DFT results

At the PBEsol+D3(BJ) level, KLaS₂ (R3̄m) ((0001) biaxial strain, ε = +1.5%) shows a volume per atom of 27 Å³ per atom. When unstrained KLaS2 (R-3m) is measured, the volume is 28.79 Å³/atom (300 K, diffraction).

At the DFT-PBEsol level, B1 CsCl shows a volume per atom of 41 Å³ per atom. When it is measured, the volume is 43.24 Å³/atom (diffraction).

According to DFT-r2SCAN, TaMo₂ (I4/mmm) has an average DOS within approximately ±0.2 eV of the Fermi level of 0.402 states/eV per atom and an average Fermi velocity of 8.252 10⁵ m/s.

At the rev-vdW-DF2 level, CaSn₂Ge₃Te₆ (Pm) shows a heat of formation of -0.4 eV per atom.